First-principles data

* (010)-oriented In3AsSe2S surface [Pmn2_1, no. 31], In-terminated, with Se beneath, from the bulk band edges: r²SCAN+rVV10 valence band maximum below the vacuum level 5.97 eV
* wakefieldite (YVO4): DFT-r2SCAN bulk modulus K 139 GPa; vs experimental value: bulk modulus = 130 GPa (powder, high-pressure X-ray diffraction in nitrogen)